According to r²SCAN, rhombohedral Au3 Li3 Mg1 Pt1 (space group R-3m) has a cell volume per atom of 15.0 Å3/atom.
According to PET-OMAD-S (machine-learned potential), zinc-blende AlP (space group F-43m) (-2% uniaxial strain along [001]) has a cell volume per atom of 20.3 Å3/atom.
In the lab, AlN (P63mc) shows a volume of 10.43 Å³/atom (diffraction). According to PBE+D3, AlN (aluminium nitride) has a cell volume per atom of 10.5 Å3/atom.
According to PBEsol, tetragonal Be2 Ir2 Th1 (space group I4/mmm) has a cell volume per atom of 15.2 Å3/atom.